DFT results

formula, symmetry, theory, mean atomic volume [Å³/atom], lab value
cubic Li3P, #225, revPBE+D3(BJ)+SOC, 11.2, "Li3P (P63/mmc): volume = 14.63 Å³/atom (167 K, diffraction)"